r2SCAN+rVV10 predicts that Ti3TaTe8 (R-3m) has an energy above hull (E_hull) of 16 meV/atom, an E_coh of 4.31 eV per atom, a density of states at the Fermi energy of 0.42 per eV per atom, a band value of the electronic specific heat coefficient of 12.0 mJ/(mol K²), a mass density of 6.62 g/cm^3 and a SOC-corrected formation energy of -0.709 eV per atom.
r2SCAN, harmonic gives Li2SiO3 (C2/m) a high-to-low edge ratio of the lowest-lying vibrational band gap at the r2SCAN level (1 if no gap opens) of 1, a vibrational zero-point energy at the r²SCAN level of 91.7 meV/atom and a vibrational entropy S_vib at 298 K (r2SCAN) of 63.6 J/(mol K). As measured, Li2SiO3 (Cmc21) has a standard entropy of 20 cal/(mol K) (298 K).
PBEsol+DMFT predicts that Ni3Cu (Pmmn) has a Sommerfeld constant of 65.00 mJ/(mol K²).
r2SCAN gives CuAuF4 (I4/mcm) an energy above hull (E_hull) of 194 meV/atom, an E_coh of 3.06 eV per atom, a density of states at the Fermi energy of 0.27 per eV per atom, a band value of the electronic specific heat coefficient of 3.84 mJ/(mol K²), a mass density of 7.57 g/cm^3 and a SOC-corrected formation energy of -1.267 eV per atom.
PBEsol+DMFT gives TaVCo6 (Cmmm) a Sommerfeld constant of 55.672 mJ/(mol K²).
r2SCAN gives Rh3PdPt3 (R-3) an energy above hull (E_hull) of 25 meV/atom, an E_coh of 5.36 eV per atom, a density of states at the Fermi energy of 1.31 per eV per atom, a band value of the electronic specific heat coefficient of 21.56 mJ/(mol K²), a mass density of 16.16 g/cm^3 and a SOC-corrected formation energy of -0.007 eV per atom.
r2SCAN+U gives LiLa2MoO6 (P21/c) an isochoric heat capacity C_V at T = 50 K of 37 J/(mol K), an isochoric heat capacity C_V at T = 100 K of 90 J/(mol K), an isochoric heat capacity C_V at T = 200 K of 165 J/(mol K), an isochoric heat capacity C_V at T = 298 K of 201 J/(mol K), an isochoric heat capacity C_V at T = 600 K of 235 J/(mol K) and an isochoric heat capacity C_V at T = 1000 K of 244 J/(mol K).
r2SCAN gives fluorite-type PtAl2 (Fm-3m) an energy above hull (E_hull) of 0.0 meV/atom, an E_coh of 5.25 eV per atom, a density of states at the Fermi energy of 0.38 per eV per atom, a band value of the electronic specific heat coefficient of 2.70 mJ/(mol K²), a mass density of 8.04 g/cm^3 and a SOC-corrected formation energy of -0.962 eV per atom. Experimentally, it has a density of 7.963 g/cm³ (X-ray) and a formation enthalpy of -252 kJ/mol (quoted from the de Boer and Pretorius compilations).
r2SCAN+rVV10 predicts that amorphous Se-Ge-As (31 at.% Ge and 28 at.% As, balance Se) (remark: a learned potential made the glass) has a vibrational contribution to the entropy at 300 K of 4.65 k_B per atom and a zero-point energy per atom of 28.4 meV/atom.
r2SCAN gives Rh2Pd (P-3m1) an energy above hull (E_hull) of 61 meV/atom, an E_coh of 4.93 eV per atom, a density of states at the Fermi energy of 1.63 per eV per atom, a band value of the electronic specific heat coefficient of 11.52 mJ/(mol K²) and a mass density of 12.25 g/cm^3.
r2SCAN gives CaMg5P4 (P-3m1) a vibrational contribution to the entropy at 50 K of 13 J/(mol K), a vibrational contribution to the entropy at 100 K of 61 J/(mol K), a vibrational contribution to the entropy at 200 K of 170 J/(mol K), a vibrational contribution to the entropy at 298 K of 254 J/(mol K), a vibrational contribution to the entropy at 600 K of 418 J/(mol K) and a vibrational contribution to the entropy at 1000 K of 543 J/(mol K).
r2SCAN predicts that SrGaSn (P6_3/mmc) has a vibrational contribution to the entropy at 50 K of 19.5 J/(mol K), a vibrational contribution to the entropy at 100 K of 52.5 J/(mol K), a vibrational contribution to the entropy at 200 K of 97.5 J/(mol K), a vibrational contribution to the entropy at 298 K of 126.3 J/(mol K), a vibrational contribution to the entropy at 600 K of 177.6 J/(mol K) and a vibrational contribution to the entropy at 1000 K of 215.7 J/(mol K).
r2SCAN gives BaPt3O6 (Cmmm) a softest optical mode frequency at q = 0 (negative if unstable) of 69.43 1/cm, a mean linear thermal expansivity at 300 K of 4.730 ppm/°C, a Grüneisen parameter at 300 K of 1.043, a C_p(300 K) of 194.9 J/(mol K) and an entropy at 298.15 K of 212.2 J/(mol K).
PBEsol+DMFT predicts that TiCo4Pt (F-43m) has a Sommerfeld constant of 73.74 mJ/(mol K²).
PBEsol+DMFT predicts that MnFe (Cmmm) has a Sommerfeld constant of 14.590 mJ/(mol K²).
r2SCAN+rVV10 predicts that La10Bi3Sb3 (P-62m) has an energy above hull (E_hull) of 16 meV/atom, an E_coh of 4.74 eV per atom, a density of states at the Fermi energy of 0.66 per eV per atom, a band value of the electronic specific heat coefficient of 24.8 mJ/(mol K²), a mass density of 7.41 g/cm^3 and a SOC-corrected formation energy of -1.090 eV per atom.
r2SCAN+rVV10 predicts that K3CrS4 (Fmm2) has an energy above hull (E_hull) of 87 meV/atom, an E_coh of 3.47 eV per atom, a density of states at the Fermi energy of 0.59 per eV per atom, a band value of the electronic specific heat coefficient of 11.20 mJ/(mol K²) and a mass density of 2.30 g/cm^3.
r2SCAN gives Y4MgAu5 (P4/mmm) an energy above hull (E_hull) of 54 meV/atom, an E_coh of 4.38 eV per atom, a density of states at the Fermi energy of 0.51 per eV per atom, a band value of the electronic specific heat coefficient of 12.0 mJ/(mol K²), a mass density of 10.29 g/cm^3 and a SOC-corrected formation energy of -0.870 eV per atom.
PBEsol+DMFT gives Sc6Mn3Al2GaC3 (C2/m) a Sommerfeld constant of 17.13 mJ/(mol K²).
PET-OMAD-S (machine-learned potential) gives TaS (P-6m2) an entropy at 298.15 K of 58.46 J/(mol K).
PBEsol+DMFT predicts that Ni2Zn2Ge (10-10) (P-3m1) (6.8 Å film) has a Sommerfeld constant of 8.375 mJ/(mol K²).
r2SCAN predicts that Sr2PtAl3 (P6_3/mmc) has an energy above hull (E_hull) of 67 meV/atom, an E_coh of 3.95 eV per atom, a density of states at the Fermi energy of 0.30 per eV per atom, a band value of the electronic specific heat coefficient of 4.26 mJ/(mol K²), a mass density of 5.66 g/cm^3 and a SOC-corrected formation energy of -0.607 eV per atom.
r2SCAN predicts that Sr2AgZn4Ga3 (P-4m2) has an energy above hull (E_hull) of 32 meV/atom, an E_coh of 2.44 eV per atom, a density of states at the Fermi energy of 0.44 per eV per atom, a band value of the electronic specific heat coefficient of 10.3 mJ/(mol K²) and a mass density of 6.10 g/cm^3.
r2SCAN predicts that YAm4N5 (I4/m) has an energy above hull (E_hull) of 18 meV/atom, an E_coh of 5.13 eV per atom, a density of states at the Fermi energy of 0.81 per eV per atom, a band value of the electronic specific heat coefficient of 19.2 mJ/(mol K²), a mass density of 12.18 g/cm^3 and a SOC-corrected formation energy of -1.506 eV per atom.